First-principles data

1. α-SnSe in Pnma, +0.75% uniaxial strain along [001]: r2SCAN+rVV10 lattice constant a 11.57 Å, lattice constant b 4.118 Å, lattice constant c 4.606 Å, density 5.980 g/cm³, mean distance to the nearest neighbour 2.758 Å, shortest distance from Se to its first shell of neighbours 2.758 Å [experiment: SnSe (low-temperature orthorhombic, Pnma): a = 11.53 Å (Pnma setting, powder XRD, on the paper's own axes); unstrained SnSe (orthorhombic distorted rock salt, Pnma): density = 6.18 g/cm³ (300 K)]
2. V5AuC2 in Immm: DFT (r2SCAN) lattice constant a 3.124 Å, lattice constant b 5.438 Å, lattice constant c 11.01 Å, density 8.450 g/cm³, mean distance to the nearest neighbour 2.166 Å
3. Ge7Si in P-4m2, P substituting for Ge (site 1 of 4), 1 in 28: DFT (r2SCAN) lattice constant a 4.006 Å, lattice constant c 11.15 Å, mean distance from the doped site to its 4 nearest neighbours 2.383 Å, change in volume per atom -0.217 %
4. ordered Sc0.5Al0.5N in I41/amd: DFT-PBEsol lattice constant a 4.355 Å, lattice constant c 8.352 Å, density 4.191 g/cm³, mean distance to the nearest neighbour 2.037 Å, shortest distance from Al to its first shell of neighbours 1.990 Å, longest distance from Al to its first shell of neighbours 2.180 Å
5. B6O in R-3m: revTPSS lattice constant a 5.373 Å, lattice constant c 12.268 Å [experiment: a = 5.37, c = 12.31 Å (rhombohedral, hexagonal axes)]
6. Ruddlesden-Popper Sr2TiO4 in I4/mmm: DFT (r2SCAN) lattice constant a 3.889 Å, lattice constant c 12.59 Å, density 5.011 g/cm³, mean distance to the nearest neighbour 2.109 Å, shortest distance from Ti to its first shell of neighbours 1.944 Å, longest distance from Ti to its first shell of neighbours 1.987 Å [experiment: a = 3.884, c = 12.6 Å (K2MgF4 type), density = 4.7 g/cm³]
7. MgCd2ZnSO3 in Pm, +0.8% uniaxial strain along [010]: hybrid DFT (HSE06) lattice constant a 5.631 Å, lattice constant b 3.621 Å, lattice constant c 6.222 Å, density 5.165 g/cm³, mean distance to the nearest neighbour 2.079 Å, shortest distance from Mg to its first shell of neighbours 1.989 Å
8. La6IrCoPt2 in R3: DFT (r2SCAN) lattice constant a 7.277 Å, lattice constant c 19.94 Å
9. Cu2SiTe3 in Imm2, at 2 GPa: DFT (r2SCAN) lattice constant a 4.186 Å, lattice constant b 12.38 Å, lattice constant c 5.841 Å, density 5.905 g/cm³, mean distance to the nearest neighbour 2.514 Å, mean distance from the Si site to its 4 nearest neighbours 2.561 Å [experiment: Cu2SiTe3 (cubic) at ambient pressure: density = 5.47 g/cm³ (possibly tetragonal)]
10. Ag2CuPS4 in I-4, As on the P site (AsP), 1 in 4: DFT (r2SCAN) lattice constant a 5.654 Å, lattice constant c 10.08 Å, mean distance from the doped site to its 4 nearest neighbours 2.211 Å, change in volume per atom 1.379 %
11. ordered In2.5Ga0.5Te4 in I-4, -1.5% uniaxial strain along [001]: DFT (r2SCAN) lattice constant a 10.21 Å, lattice constant c 8.873 Å, density 5.971 g/cm³, mean distance to the nearest neighbour 2.819 Å, shortest distance from In to its first shell of neighbours 2.837 Å, longest distance from In to its first shell of neighbours 3.223 Å
12. CaZnSn in P63mc, at 0.5 GPa: DFT (r2SCAN) lattice constant a 4.633 Å, lattice constant c 7.543 Å, density 5.310 g/cm³, mean distance to the nearest neighbour 2.851 Å, shortest distance from Sn to its first shell of neighbours 2.762 Å, longest distance from Sn to its first shell of neighbours 3.408 Å [experiment: CaZnSn (P63mc) at ambient pressure: a = 4.655, c = 7.628 Å (diffraction)]